Calculated properties

When Ti4GeC2S in P-6m2 is calculated with rev-vdW-DF2, the average volume per atom is 12.9 Å3/atom.

When TiIrPtNi in Pmmm is calculated with optB88-vdW, the average volume per atom is 14.0 Å3/atom.

We ran DFT-r2SCAN on YCuGe3 in P2/m and found that its average volume per atom is 18.7 Å3/atom.

We ran r²SCAN+rVV10 on Ga2Te3 in P4_2/n and found that its average volume per atom is 32.6 Å3/atom.

When TaO in P4/nmm (ε_[001] = -1.2%, uniaxial) is calculated with PET-MAD-S 1.6 (machine-learned potential), the average volume per atom is 11.3 Å3/atom. In the lab, unstrained TaO (Fm-3m) shows a volume of 10.50 Å³/atom (diffraction).

We ran DFT-r2SCAN on TaZn2Al5 in C2/m and found that its average volume per atom is 15.8 Å3/atom.

When C3H8ClNO4 in P2_1/c (under 4 GPa) is calculated with rVV10, the average volume per atom is 7.8 Å3/atom. Experiment gives C3H8ClNO4 (P21/c) at ambient pressure a volume of 9.71 Å³/atom (293 K, diffraction).

When LaVMn2 in P-3m1 is calculated with DFT-r2SCAN, the average volume per atom is 21.4 Å3/atom.

We ran DFT-r2SCAN on ZrTi2Nb6 in C2/m and found that its average volume per atom is 18.3 Å3/atom.

We ran DFT-PBEsol on Ba2AuIn3 in Cm and found that its average volume per atom is 29.6 Å3/atom.

When AgSbS2 in P4mm is calculated with PBEsol+D3, the average volume per atom is 20.6 Å3/atom. In the lab, AgSbS2 (C2/c) shows a volume of 23.17 Å³/atom (diffraction).

When CeTi2O5 in P-1 is calculated with r²SCAN+U, the average volume per atom is 13.6 Å3/atom.

We ran PET-MAD-S 1.6 (machine-learned potential) on MgTe in F-43m (-4.5% uniaxial strain along [111]) and found that its average volume per atom is 33.1 Å3/atom. Experimentally, unstrained MgTe (P63mc) has a volume of 32.42 Å³/atom (diffraction).

When Ir2CoAl3 in P4/mmm is calculated with MACE-MPA-0 (machine-learned potential), the average volume per atom is 13.0 Å3/atom.

We ran DFT (LDA) on GaS in R-3m (ε_[0001] = -1%, uniaxial) and found that its average volume per atom is 20.7 Å3/atom. As measured, unstrained GaS (P63/mmc) has a volume of 21.57 Å³/atom (diffraction).

We ran PET-OMAD-S (machine-learned potential) on SnPbSi2O8 in P2/m and found that its average volume per atom is 10.4 Å3/atom.

When B2AsSb in R3m is calculated with DFT-PBEsol, the average volume per atom is 15.7 Å3/atom.

When Tl3Bi2NpSe6 in C2/m is calculated with r²SCAN+rVV10, the average volume per atom is 29.7 Å3/atom.

When MoRhP in Pnma is calculated with SevenNet-0 (machine-learned potential), the average volume per atom is 14.0 Å3/atom.

When LiFe7Co16Sn7P in I4mm is calculated with DFT-r2SCAN, the average volume per atom is 12.8 Å3/atom.

When Zr4GaC in P4/mcc is calculated with DFT-r2SCAN, the average volume per atom is 17.7 Å3/atom.

When NaBaInTe2 in P3m1 is calculated with r²SCAN+rVV10, the average volume per atom is 39.2 Å3/atom.

We ran DFT-r2SCAN on Sr7LaSc2V6O24 in C2/m and found that its average volume per atom is 11.8 Å3/atom.

When LaPd3Zn9 in C2/m is calculated with DFT-r2SCAN, the average volume per atom is 16.1 Å3/atom.